First-principles data

Formula	Space group	System	Method	Remark	Result	measured
calcium lanthanum scandium oxide (CaLa17Sc6O36)	#1	-	r2SCAN	the magnetic order is undecided	net magnetic moment μ 0.02 μ_B/atom	-
Cu2 Ge1 Hg1 S2 Se2	#5	-	r2SCAN with HSE06 band edges	-	Fermi-level limit for hole doping measured upward from the top of the valence band 0.03 eV; n-type doping limit (E_CBM − EF) 0.10 eV	-
neptunium triiodide	#63	2D slab, number of layers: 2	rVV10	-	cleaving energy 0.32 J m⁻²	-
La2Pt4In5 intermetallic	#69	-	r2SCAN	-	unscreened Drude plasma frequency ħω_p 3.62 eV; minimum principal-axis bare plasma energy ħω_p,min 2.87 eV; energy of the lowest plasmon mode 12.41 eV; −ε1/ε2 at 633 nm 0.11; absorptance averaged over the solar spectrum in the opaque limit 43 %; light transmittance τv of a 10 nm layer 31 %	-
CaLaCo4 intermetallic	#216	neutral La antisite on the Ca site, 24-atom supercell	MVS	-	near-Fermi-level density of states (DOS, window half-width ≈ 0.4 eV) 1.124 states/eV per atom; spin polarization near the Fermi level -62.89 %; net spin magnetic moment per cell 18.96 μB; maximum spin magnetic moment on a single atom 1.693 μB	-
L12 VPd3	-	-	r2SCAN	-	atomic volume 14.6 A^3/atom	VPd3 (I4/mmm): volume = 14.34 Å³/atom (diffraction)
Sc4Cu3Al intermetallic	#123	-	r2SCAN	-	shear elastic modulus 47.0 GPa; elastic modulus (E) 120 GPa; Poisson's coefficient ν 0.28; density ρ 4.67 g/cm3; B 90.7 GPa; universal anisotropy factor AU 0.77	-
Cu1 Ga2 P1 S2	#119	+3% uniaxial strain parallel to [001]	MACE-MPA-0 (machine-learned potential)	-	atomic volume 20.0 A^3/atom	-
Ag8Ga3	C2/m	-	r2SCAN	-	spectral reflectance R(λ) at 450 nm 70 %; spectral reflectance R(λ) at 550 nm 74 %; spectral reflectance R(λ) at 633 nm 75 %; spectral reflectance R(λ) at 650 nm 76 %	-
lanthanum niobium oxide (LaNb3O6)	#182	-	r2SCAN	-	computed energy gap 1.58 eV	-
scandium iodide	#148	substitutional Hf on the Sc site	HSE06	further charges may be stable	(+/0) thermodynamic transition level above the valence band edge 2.25 eV; (+/0) thermodynamic transition level below the conduction band edge 0.79 eV	-
potassium zirconium tin telluride (K2ZrSnTe4)	#10	-	r2SCAN+rVV10	-	Sn 5p electron count per atom (filled states) 1.9; Te 5s electron count per atom (filled states) 1.8; occupied Te 5s band center relative to the Fermi level -11.26 eV; Te 5p electron count per atom (filled states) 4.7; occupied Te 5p band center relative to the Fermi level -2.73 eV	-
wurtzite zinc oxide	#186	+2% uniaxial strain parallel to [11-20]	PBEsol	-	lowest q = 0 optical phonon frequency ν_opt (minus sign if imaginary) 88.27 1/cm; Tr(κL)/3 at room temperature 45.08 W m⁻¹ K⁻¹; 300 K lattice thermal conductivity (LTC) transverse to the c axis 43.84 W m⁻¹ K⁻¹; lattice thermal conductivity κL along c at room temperature 47.56 W m⁻¹ K⁻¹; lattice thermal conductivity (κxx + κyy + κzz)/3 at room temperature with one isotope per element 49.62 W m⁻¹ K⁻¹	unstrained ZnO (P63mc): thermal conductivity = 60 W/(m K) (300 K), thermal conductivity = 54 W/(m K) (single crystal, along c, 300 K); unstrained ZnO (wurtzite, P63mc): thermal conductivity = 60 W/(m K) (in the basal plane)
Ca2 Ge1 Se4 Sn1	#10	-	r2SCAN+rVV10	-	elastic tensor component C44 48.5 GPa; elastic tensor component C55 48.5 GPa; elastic tensor component C66 34.8 GPa; elastic tensor component C15 -17.2 GPa; elastic tensor component C25 17.5 GPa; elastic tensor component C35 0.2 GPa	-
bismuth magnesium aluminum oxide (Bi2MgAlO6)	#14	-	r2SCAN	-	ρλ product along the least favorable axis 66.9 ×10⁻¹⁶ Ω m²; transport spin polarisation -3 %	-
AlSnSe	R-3m	-	HSE06	-	computed energy gap 0.00 eV	-
PtTeS on In2Se3-tet	-	-	r2SCAN+rVV10 with HSE06 band edges	unreliable, as it has next to no gap; this method failed a lab check: barrier for holes	VBM of the bottom layer relative to the top layer 0.819 eV	-
yttrium gold boride (YAu3B2)	#191	at the lattice parameters of YIr3B2	PBEsol	-	near-Fermi-level density of states (DOS, window half-width ≈ 0.2 eV) 0.473 states/eV per atom; direction-averaged Drude plasma frequency 5.829 eV; intraband plasma frequency ωp (E ∥ ab) 5.341 eV; Drude ħω_p (c-axis component) 6.700 eV; ρ × λ (directional average) 9.422 10⁻¹⁶ Ω m²; bulk resistivity × MFP, basal plane 11.09 10⁻¹⁶ Ω m²	-
Mg2ZnAl	Pm	-	LDA	-	near-Fermi-level density of states (DOS, window half-width ≈ 0.4 eV) 0.340 states/eV per atom	-
Co2 O10 P3	#11	-	r2SCAN+U shifted to the HSE06 gap	-	b-axis refractive index at 589 nm 1.16; 589 nm refractive index for polarization 30° off the c-axis 1.49; index of refraction at 589 nm along a principal axis tilted 22° from a 1.97	-
ScAu2Sn intermetallic	#225	-	r2SCAN	-	atomic volume 19.6 A^3/atom	-
Ta2VO6	C2/m	at 600 K	r2SCAN+U	-	cubic force at classical thermal amplitudes (% of harmonic) 21; percentage contribution of four-phonon processes to the scattering of heat-carrying phonons 13; coherence contribution to lattice thermal conductivity in percent 17	-
rubidium cadmium bromide (Rb3CdBr5)	#140	-	r2SCAN+rVV10	-	E_f -1.68 eV/atom	-
rubidium sodium silver fluoride (RbNa2AgF8)	#2	-	r2SCAN	-	mean net atomic charge of Rb from Bader analysis 0.92 e; mean net atomic charge of Na from Bader analysis 0.92 e; mean net atomic charge of Ag from Bader analysis 1.79 e; mean net atomic charge of F from Bader analysis -0.57 e	-
strontium calcium bismuth nitride (SrCa2BiN)	#123	vacant Sr site, optimal growth conditions for forming the defect	r2SCAN+rVV10 with HSE06 band edges	further charges may be stable	energy of defect formation with the Fermi level at the gap centre 2.18 eV	-
lanthanum gold germanide (LaAuGe2)	#166	-	HSE06	-	lowest q = 0 optical phonon frequency ν_opt (minus sign if imaginary) 92.23 1/cm	-
Nb	Im-3m	-	AM05	-	incompressibility 182 GPa	bulk modulus = 175.7 GPa (isothermal, diamond anvil cell XRD)
Sr2Mg7	R-3m	-	r2SCAN	-	unscreened Drude plasma frequency ħω_p 3.94 eV; minimum principal-axis bare plasma energy ħω_p,min 3.67 eV; energy of the lowest plasmon mode 9.76 eV; −ε1/ε2 at 633 nm 1.2; absorptance averaged over the solar spectrum in the opaque limit 24 %; light transmittance τv of a 10 nm layer 33 %	-
strontium plutonium nitride (SrPuN2)	#166	-	r2SCAN	-	net magnetic moment μ 1.00 μ_B/atom	-
Mg3ZnSeTe3	Cm	+0.75% biaxial strain in the (100) plane	HSE06	-	lowest q = 0 optical phonon frequency ν_opt (minus sign if imaginary) 43.66 1/cm	-
TlBiSnCl6	P42nm	-	r2SCAN+rVV10	-	atomic volume 33.1 A^3/atom	-
spinel magnesium gallate	-	-	r2SCAN	-	electron Fröhlich coupling constant 1.34; polaron binding energy E_pol (electron) 113 meV; polaron-renormalized electron effective mass 0.40 mₑ; Frohlich coupling strength for holes 3.81; polaron binding energy Ep (holes) 332 meV; average longitudinal optical (LO) phonon energy 82 meV	-